Simulation summary

NbP (space group P-6m2), (0001) surface, ending in P over Nb / r²SCAN / work function Φ: 5.22 eV
Os₄Ho₃Si₁₃ (space group Pm3̄n, cubic) / r²SCAN / single-crystal elastic constant C11: 282 GPa / single-crystal elastic constant C12: 88.8 GPa / single-crystal elastic constant C44: 93.2 GPa
AlGa₃PdNi₃ (space group R3, rhombohedral) / r²SCAN / bare intraband plasma frequency ħω_p: 3.43 eV / minimum unscreened plasma energy over polarizations: 3.18 eV / energy of the lowest-lying plasmon: 17.45 eV / αs (opaque sample): 44 % / daylight transmission at 10 nm thickness: 21 % / width of the photon-energy range with hyperbolic dispersion: 0.00 eV
P213 CoSi(100) on I4/mmm TaNi2(001) / r2SCAN+rVV10 / separation work: 4.49 J m-2 / minimum distance across the interface d_min: 2.29 Å / contact potential difference: -0.580 eV
CoNa₃O₃ (space group P1̄, triclinic) / r2SCAN+U / specific heat at constant volume at 298 K: 0.830 J/g·K
LiCaBi (space group Pnma) / HSE / calculated band-gap energy: 1.04 eV
AuRuSc₂C (space group P4/mmm, tetragonal) / r²SCAN / heat of formation: -0.65 eV atom⁻¹
SiC (111)B (F4̄3m)/hexagonal K₃Bi (0001) interface / r2SCAN+rVV10 with HSE06 band edges / CBO (film relative to the substrate): 1.74 eV
RhBaSi (space group P2₁3, cubic) / PET-OMat-S (machine-learned potential) / bulk modulus: 70 GPa
RhZnLaGe₂ (space group I4̄m2, tetragonal), neutral C interstitial, supercell of 25 atoms / GGA-PBEsol / density of states within about 0.4 eV of the Fermi energy: 0.424 states/eV per atom
3C-SiC (space group F-43m), B on Si's site next to a vacancy of Si / HSE (remark: B_Si–v_Si(0) can rearrange into a lower defect; B_Si–v_Si can rearrange into a lower defect; v_Si can rearrange into a lower defect) / binding energy Eb (> 0 is attractive) for B(Si) (q = 0) + V(Si) (q = 0) -> (B(Si)-V(Si)) (q = 0): 0.92 eV
EuBa₂O₃Br (space group P4/nmm, tetragonal) / r²SCAN / hole effective density of states (Nv) at 300 K: 1.2e+20 cm⁻³ / energy separation to the next valence band of the same spin: 0.00 eV / ΔE to VB top of opposite spin: 1.11 eV
rhombohedral double perovskite TaBiBa₂O₆ / GGA-PBEsol / lowest q = 0 optical phonon frequency ν_opt (minus sign if imaginary): 16.65 cm⁻¹
La₂OS₂ (space group Pnma, orthorhombic) / r²SCAN / average electron effective mass: 0.78 m0
Si₇C (space group I4̄2m, tetragonal) / GGA-PBEsol / atomic volume: 17.1 Å3/atom
NaMnBrCl2 (space group Cmcm) / r2SCAN+U / energy separation to the next valence band of the same spin: 0.02 eV
Ag₂Rb₂GeS₄ (space group C2/c, monoclinic) / r2SCAN+rVV10 / single-crystal elastic constant C11: 34.5 GPa / single-crystal elastic constant C12: 15.6 GPa / single-crystal elastic constant C13: 15.9 GPa / single-crystal elastic constant C22: 39.9 GPa / single-crystal elastic constant C23: 20.0 GPa / single-crystal elastic constant C33: 44.1 GPa
CoLuC₂ (space group Amm2, orthorhombic) / optB88-vdW / heat of formation: -0.41 eV atom⁻¹
CB₄Cl₆O (space group R3m, rhombohedral), 1.5 GPa / r2SCAN+D3(BJ) / length of lattice vector a: 10.52 Å / c lattice constant: 7.207 Å / mass density: 2.049 g/cm³ / mean distance to the closest neighbouring atom: 1.610 Å / d_min(C–first shell): 1.127 Å / maximum first-shell bond length around carbon: 1.127 Å [expt.: CB4Cl6O (R3m) at ambient pressure: a = 11.15, c = 7.586 Å (292 K, diffraction)]
BiYS (space group P4/nmm, tetragonal) / PET-OMAD-S (machine-learned potential) / heat of formation: -1.31 eV atom⁻¹
ordered In₀.₂₅Al₀.₇₅P₀.₅Sb₀.₅ (space group R3m, rhombohedral) / HSE / lowest q = 0 optical phonon frequency ν_opt (minus sign if imaginary): 45.70 cm⁻¹
Al₂V₃Ti (space group P4/nmm, tetragonal) / r²SCAN / net spin moment: 0.00 μ_B/atom
Al₂Au₃Cu₂ (space group C2/m, monoclinic) / r²SCAN / DOS at the Fermi level: 0.27 per eV per atom
ordered Ba₀.₂Sr₀.₈Te (space group I4/mmm, tetragonal), calculated at 300 K / r2SCAN+rVV10 / a-axis phonon thermal conductivity κph: 8.1 W m⁻¹ K⁻¹ / phonon thermal conductivity along b: 8.1 W m⁻¹ K⁻¹ / phonon thermal conductivity parallel to c: 4.7 W m⁻¹ K⁻¹